Computed values

Li2C6H4O8S2·2H2O (space group P-1) / r²SCAN+rVV10 / highest phonon frequency 3567 cm-1 / highest longitudinal phonon frequency at gamma 3567 cm-1 / mean phonon frequency 918 cm-1 / Debye temperature of the mean phonon frequency 1761 K / widest phonon gap 1482 cm-1 / zero point energy 170.7 meV/atom
zinc blende InN / rSCAN / volume 15.6 Å³/atom; vs experiment: InN (P63mc): volume = 15.39 Å³/atom (diffraction)